When S on O's site in alpha-Sr3(PO4)2 in R-3m (site 6c at 0 0 0.33) is calculated with DD-RSH-CAM, the (2+/0) transition level above the valence band is 3.08 eV, the (2+/0) transition level below the conduction band is 6.50 eV, the (0/2-) transition level above the valence band is 7.93 eV and the (0/2-) transition level below the conduction band is 1.65 eV.
We ran r2SCAN on orthorhombic Mg2RhIn in Cmcm, #63 and found that its maximum first-shell Mg–neighbour separation r_max is 3.066 Å.
We ran r2SCAN on orthorhombic NaPd3Si2 in Imm2, #44 and found that its Bader volume averaged over Na sites is 9.2 Å3, its Bader volume averaged over Pd sites is 20.4 Å3 and its Bader volume averaged over Si sites is 13.7 Å3.
We ran r2SCAN on tetragonal YBi2O4F in P4/mmm, #123 and found that its Bader volume averaged over Y sites is 11.8 Å3, its Bader volume averaged over Bi sites is 20.3 Å3, its Bader volume averaged over O sites is 13.2 Å3 and its Bader volume averaged over F sites is 18.2 Å3.
We ran r2SCAN on triclinic Ni2Cu3Zn2 in P-1, #2 and found that its free-carrier plasma frequency is 6.37 eV, its root-mean-square Fermi velocity is 6.23 ×10⁵ m/s, its bulk resistivity × electron mean free path is 7.99 ×10⁻¹⁶ Ω m², its lowest free-carrier plasma energy is 6.19 eV, its largest principal plasma frequency is 6.59 eV and its ρ0λ along the best axis is 7.60 ×10⁻¹⁶ Ω m².
We ran r2SCAN on La3Mg4Ga4 in Immm and found that its unscreened Drude plasma frequency ħω_p is 2.40 eV, its smallest principal Drude plasma energy ħω_p is 1.58 eV, its first (lowest) plasmon energy is 12.40 eV, its fraction of incident sunlight absorbed by an opaque specimen is 42 %, its visible light transmission (VLT) through a 10 nm film is 15 % and its spectral width of the indefinite-permittivity range is 0.00 eV.
We ran HSE06 on TaWRh4Ni2 in Amm2 (3 + 3 superlattice) and found that its computed energy gap is 0.0 eV.
Experimentally, unstrained ZnS (F-43m) has a band gap of 3.7 eV (295 K, optical transmission). We ran DD-r²SCANH on 10H-ZnS in P6_3mc, #186 (+0.75% biaxial strain in the (11-20) plane) and found that its computed lowest direct band-gap energy E_dir is 3.883 eV.
We ran r2SCAN on orthorhombic MgCd2S3 in Cmc2_1, #36 and found that its largest linear electro-optic coefficient is 2.16 pm/V, its maximum n³r is 22.6 pm/V and its highest n³r normalized by the relative permittivity in the field direction is 2.72 pm/V.
When NaLiNpBr6 in P-31c is calculated with r²SCAN+U, the magnetization is 0.13 T.
We ran r²SCAN+rVV10 on monoclinic Ac4Bi2N2S in C2/m, #12 and found that its 450 nm reflectance is 36 %, its 550 nm reflectance is 32 %, its 633 nm reflectance is 31 % and its 650 nm reflectance is 30 %.
When tetragonal NbPd5P in P4/mmm, #123 is calculated with r2SCAN, the EFG tensor eigenvalue Vzz for Nb is 5.27 ×10²¹ V/m², the asymmetry parameter of the electric field gradient at Nb is 0.00, the magnitude of the Nb quadrupole coupling constant is 40.8 MHz, the Nb NQR frequency ν_NQR (highest line) is 6.80 MHz, the EFG tensor eigenvalue Vzz for P is 3.60 ×10²¹ V/m² and the asymmetry parameter of the electric field gradient at P is 0.00.
When trigonal Ti5Mn7 in P-3m1, #164 is calculated with r2SCAN, the density is 6.02 g/cm^3, the energy of cohesion is 3.93 eV/atom and the density of states at the Fermi level is 0.65 per eV per atom.
We ran HSE06 on orthorhombic Hg3ZnTe4 in Amm2, #38 (at 1 GPa) and found that its atomic volume is 33 Å^3/atom.
When Rb2Mg3SnAs4 in Cm is calculated with r²SCAN+rVV10, the atomic volume is 28 Å^3/atom.
When triclinic Y2Ga3Al3(BO3)8 in P1, #1 is calculated with r²SCAN + spin-orbit coupling, the hole-band spin splitting is 0.00 meV and the conduction-electron spin splitting is 3 meV.
We ran SevenNet-0 (machine-learned potential) on trigonal Ba2CdH6 in P-3m1, #164 and found that its formation energy per atom is -0.3 eV/atom.
We ran r²SCAN+rVV10 on melt-quenched amorphous 80ZnO-20GeO2 (mol%) (remark: a learned potential made the glass) and found that its high-frequency dielectric constant ε∞ is 3.85 and its static relative permittivity is 11.2.
We ran r²SCAN + spin-orbit coupling on p-type transport in cubic PbSe2 in Pa-3, #205 (remark: The undoped crystal's own electrons and holes change the coefficient by 10 μV/K or more up to 10¹⁸ per cm³ at 300 K, up to 10¹⁹ at 600 K and up to 10¹⁹ at 900 K, and the second set's often at heavier doping and lower temperature too. Those values hang on the gap, and on giving electrons and holes the same relaxation time. r2SCAN usually makes a gap too narrow. HSE06 gives these bands a gap of 0.32 eV) and found that its Seebeck coefficient (1e+18 cm⁻³ doping, 900 K) is 128 uV/K, its Seebeck coefficient (1e+19 cm⁻³ doping, 900 K) is 160 uV/K and its Seebeck coefficient (1e+20 cm⁻³ doping, 900 K) is 150 uV/K.
When trigonal Mn5Se8 in P-3m1, #164 is calculated with r²SCAN + spin-orbit coupling, the MCA constant is 0.11 MJ/m³, the magnetocrystalline energy is 0.039 meV per magnetic atom, the anisotropy field Ba is 0.36 T, the hardness parameter κ is 0.48, the theoretical (BH)_max is 122 kJ/m³ and the spin magnetisation is 0.79 T.
When ScZrSi in P4/nmm is calculated with r2SCAN, the atomic volume is 20 Å^3/atom.
We ran r2SCAN on Pd2Pt3Ag in P-3m1 and found that its modulus of hydrostatic compression is 206 GPa.
We ran r2SCAN on hexagonal Y3IrPdAgIn3 in P-6, #174 and found that its resistivity × MFP, worst axis is 32.5 ×10⁻¹⁶ Ω m².
We ran r²SCAN+U on orthorhombic MgCoGeO4 in Imma, #74 and found that its effective hole mass parallel to b is 1.4 m_0, its a-axis hole mass mh,a is 2.1 m_0 and its mh* along c is 22 m_0.
When V3O4F2 in C2/m is calculated with r²SCAN+U, the formation energy per atom is -2.7 eV/atom.
We ran r2SCAN on La4Pt3Ga16 in P4/mmm and found that its spectral width of the indefinite-permittivity range is 0.00 eV and its mean imaginary dielectric constant ε₂ due to interband transitions at wavelengths of 800 to 2500 nm is 38.
We ran r²SCAN+rVV10 on cubic Sc4SbAs3 in Pm-3m, #221 and found that its net spin moment is 0.0 μB/atom.
We ran r2SCAN on the (112) surface of kesterite Cu2ZnGeS4 in I-4 (ending in S (out of 4 S) over Cu2ZnGe, from the bulk band edges) and found that its surface EA is 5.5 eV.
We ran r²SCAN+rVV10 on arsenopyrite-type RuSbTe in P21/c and found that its formation energy per atom is -0.4 eV/atom.
When Hf2TiNiPd3As4 in Pm is calculated with r2SCAN, the average net Bader charge per Hf atom is 1.75 e, the average net Bader charge per Ti atom is 1.44 e, the average net Bader charge per Ni atom is -0.16 e, the average net Bader charge per Pd atom is -0.48 e and the average net Bader charge per As atom is -0.83 e.
When trigonal Sc2Ti4O9 in P-3c1, #165 is calculated with r2SCAN (remark: the magnetic order is undecided), the net spin moment is 0.1 μB/atom.
When ScZrF6 in Fm-3m is calculated with PBEsol (remark: without LO-TO splitting), the top zone-centre optical mode is 534 1/cm.